Calculations on SrAt₂·2H₂O (C2/c) with DFT-r2SCAN yield a r2SCAN gap without the coupling of 2.75 eV.
With DFT-r2SCAN, we obtain for BiGaZrO₅ (C2/c) a r2SCAN gap without the coupling of 2.42 eV.
With DFT-r2SCAN, we obtain for AgScTe₂ (R3m) a r2SCAN gap without the coupling of 0.50 eV.
With DFT-r2SCAN, we obtain for FrNb(AsO4)2 (C2/m) a r2SCAN gap without the coupling of 3.12 eV.
When AgBiOSe (P4/nmm) is measured, the band gap is 0.96 eV (powder, optical characterization). With DFT-r2SCAN, we obtain for AgBiOSe (Pca2₁) a r2SCAN gap without the coupling of 1.04 eV.
Calculations on TlAg3TiTe4 (P-43m) with DFT-r2SCAN yield a r2SCAN gap without the coupling of 1.31 eV.
With DFT-r2SCAN, we obtain for CsTlAg₂Br₄ (I222) a r2SCAN gap without the coupling of 2.35 eV.
Calculations on CdInBr2F (P21/m) with DFT-r2SCAN yield a r2SCAN gap without the coupling of 2.69 eV.
Calculations on Cu2O3 (Fdd2) with DFT-r2SCAN yield a r2SCAN gap without the coupling of 0.42 eV.
Calculations on LiSr4Si4N8F (P4nc) with DFT-r2SCAN yield a r2SCAN gap without the coupling of 2.74 eV.
Calculations on NaCuThS3 (Cmcm) with DFT-r2SCAN yield a r2SCAN gap without the coupling of 2.19 eV.
Calculations on Ba₄O₃ (P4̄3m) with DFT-r2SCAN yield a r2SCAN gap without the coupling of 0.33 eV.
Calculations on C₁₅H₁₄O₄S (P1̄) with DFT-r2SCAN yield a r2SCAN gap without the coupling of 2.29 eV.
With DFT-r2SCAN, we obtain for Ga2GeS (I-42d) a r2SCAN gap without the coupling of 1.18 eV.
With DFT-r2SCAN, we obtain for K₂AlF₅·H₂O (Cmcm) a r2SCAN gap without the coupling of 7.12 eV.
Calculations on Ca₃Al₃N₅ (P1̄) with DFT-r2SCAN yield a r2SCAN gap without the coupling of 3.18 eV.